Computed values

At the r²SCAN level, monoclinic Na2CrVSe4 in P2/m, No. 10 shows a magnetization of 0.35 T. According to r²SCAN, Rb2KMnH6 in Fm-3m has a magnetization of 0.15 T. According to r2SCAN+rVV10, rhombohedral Tl3Ce3ZrSe8 in R-3m, No. 166 has a magnetization of 0.074 T. At the r2SCAN+U level, monoclinic La2NiGaO6 in P2_1/c, No. 14 shows a magnetization of 0.10 T. At the r²SCAN level, cubic Mg2NiPd in Fm-3m, No. 225 shows a magnetization of 0.048 T and a spin polarisation at the Fermi level of -5 %. At the r2SCAN+U level, monoclinic Y2MgMnO6 in P2_1/c, No. 14 shows a magnetization of 0.32 T. At the r2SCAN+U level, Sr7CaMn2Fe6O24 in Amm2 shows a magnetization of 0.78 T and a spin polarisation at the Fermi level of 62 %. According to r²SCAN, Tl2AmP4O12 in I-4 has a magnetization of 0.28 T. At the r2SCAN+U level, monoclinic BaCrWO6 in C2, No. 5 shows a magnetization of 0.18 T. According to r2SCAN+rVV10, monoclinic NpI2Br in C2/m, No. 12 has a magnetization of 0.28 T. At the r2SCAN+U+rVV10 level, Rb3Ag2NiCl8 in P-3m1 shows a magnetization of 0.030 T and a spin polarisation at the Fermi level of 100 %. According to r2SCAN+U, monoclinic K2TlNpBr6 in P2_1/c, No. 14 has a magnetization of 0.12 T. At the r2SCAN+U level, Mn3O2F4 in P21/c shows a magnetization of 1.46 T and a spin polarisation at the Fermi level of 100 %. According to r2SCAN+U, MgMoF6 in R-3 has a magnetization of 0.22 T. According to r2SCAN+U, rhombohedral SrCo2(AsO4)2 in R-3, No. 148 has a magnetization of 0.44 T. At the r²SCAN level, orthorhombic Ti12NbSn3 in Pmmm, No. 47 shows a magnetization of 0.22 T and a spin polarisation at the Fermi level of 20 %. According to r²SCAN, LaTiGe in I4/mmm has a magnetization of 0.33 T and a spin polarisation at the Fermi level of 55 %. At the r²SCAN level, HfMn4Pt15 in P4/mmm shows a magnetization of 0.71 T and a spin polarisation at the Fermi level of 21 %. At the r²SCAN level, tetragonal CrCo2Rh9 in P4/mmm, No. 123 shows a magnetization of 0.37 T and a spin polarisation at the Fermi level of -33 %. At the r²SCAN level, tetragonal TiFeZn in I4mm, No. 107 shows a magnetization of 0.29 T and a spin polarisation at the Fermi level of -56 %. According to r²SCAN, rhombohedral Zr4C2Se in R-3m, No. 166 has a magnetization of 0.030 T and a spin polarisation at the Fermi level of 73 %. At the r²SCAN level, GdCr2Al20 in Fd-3m shows a magnetization of 0.32 T and a spin polarisation at the Fermi level of 3 %. According to r2SCAN+U, Cs7Fe2O8 in P21/c has a magnetization of 0.20 T. At the r2SCAN+rVV10 level, monoclinic La6C2N in C2/m, No. 12 shows a magnetization of 0.034 T and a spin polarisation at the Fermi level of 2 %. According to r²SCAN, FeCo5Pt12 in Cmmm has a magnetization of 0.80 T and a spin polarisation at the Fermi level of -38 %. At the r2SCAN+U level, CsNa2CeBr6 in R3 shows a magnetization of 0.032 T. According to r²SCAN, monoclinic Cu3GeCl2F6 in C2/m, No. 12 has a magnetization of 0.069 T and a spin polarisation at the Fermi level of -100 %. According to r²SCAN, tetragonal CrNi8 in I4/mmm, No. 139 has a magnetization of 0.88 T and a spin polarisation at the Fermi level of -8 %. Experiment gives CrNi8 (alloy, Fm-3m) a saturation moment per atom of 0.0415 μB (5 K, SQUID magnetometry). At the r2SCAN+rVV10 level, UBr3Cl in C2/m shows a magnetization of 0.14 T. At the r2SCAN+rVV10 level, triclinic C28H22Cl2CuN6O2S2 in P-1, No. 2 shows a magnetization of 0.018 T. At the r²SCAN level, monoclinic Li4CrU3S8 in C2/m, No. 12 shows a magnetization of 0.43 T and a spin polarisation at the Fermi level of 100 %. According to r²SCAN, SrGaF6 in R-3m has a magnetization of 0.12 T and a spin polarisation at the Fermi level of -100 %.